Simulation summary

Calculations on intermetallic Lu$_{12}$Ni$_{2}$Sn$_{3}$ (I4/mmm) with r2SCAN meta-GGA yield an E$_{f}$ of -0.41 eV per atom. With r²SCAN+U, we obtain for Li3Fe2GaO6 (P-3m1) an E$_{f}$ of -2.03 eV per atom. Calculations on CsAs$_{3}$O$_{6}$ (P-3m1) with r²SCAN+rVV10 yield an E$_{f}$ of -1.41 eV per atom. Calculations on CuTiS2 (P-3m1) with WC yield an E$_{f}$ of -1.11 eV per atom. Calculations on lithium strontium silver telluride (LiSrAgTe$_{2}$) (Pnma) with r²SCAN+rVV10 yield an E$_{f}$ of -1.15 eV per atom. As measured, Li2MnO3 (C2/m) has a formation enthalpy of -1230 kJ/mol (powder, quoted experimental value). With DFT (PBE), we obtain for monoclinic Li$_{2}$MnO$_{3}$ an E$_{f}$ of -2.00 eV per atom. With r²SCAN+rVV10, we obtain for Cs2PdI2Br2 (Cmmm) an E$_{f}$ of -1.24 eV per atom. With r2SCAN meta-GGA, we obtain for intermetallic RhIn$_{2}$ (Fddd) an E$_{f}$ of -0.42 eV per atom. Calculations on Ca$_{4}$S$_{3}$F$_{2}$ (R-3m) with r2SCAN meta-GGA yield an E$_{f}$ of -3.03 eV per atom. Calculations on nickel platinum oxide (NiPtO$_{2}$) (R-3m) with r2SCAN meta-GGA yield an E$_{f}$ of -0.92 eV per atom. With DFT (PBEsol), we obtain for gold thallium arsenide (AuTlAs$_{2}$) (C2/m) an E$_{f}$ of -0.06 eV per atom. With DFT (PBEsol), we obtain for InAuPdCu (P3m1) an E$_{f}$ of -0.03 eV per atom. With r2SCAN meta-GGA, we obtain for SrOBr$_{2}$ (R3m) an E$_{f}$ of -1.72 eV per atom. With r2SCAN meta-GGA, we obtain for barium hafnium molybdenum oxide (Ba$_{2}$HfMoO$_{6}$) (P4/mmm) an E$_{f}$ of -3.12 eV per atom. With DFT (PBE), we obtain for Tm3InN (Pm-3m) an E$_{f}$ of -1.01 eV per atom. Calculations on aluminum indium oxide (AlInO$_{3}$) (R-3c) with SevenNet-0 (machine-learned potential) yield an E$_{f}$ of -2.21 eV per atom.